First-principles data

We ran r2SCAN+SOC on orthorhombic tantalum boride (Ta3B4) (space group Immm) and found that its volume is 10.3 Å³/atom. Experiment gives it a volume of 10.30 Å³/atom (diffraction).

When cubic Ti-Cu compound TiCu3 (space group Pm-3m) is calculated with EAM (force field), the volume is 13.2 Å³/atom.

When Ag5PO4F2 (space group Amm2) (-3% uniaxial strain along [100]) is calculated with PBEsol, the volume is 13.5 Å³/atom.

When tetragonal Ag2AlGeS4 (space group I-4) is calculated with r2SCAN, the volume is 22.4 Å³/atom.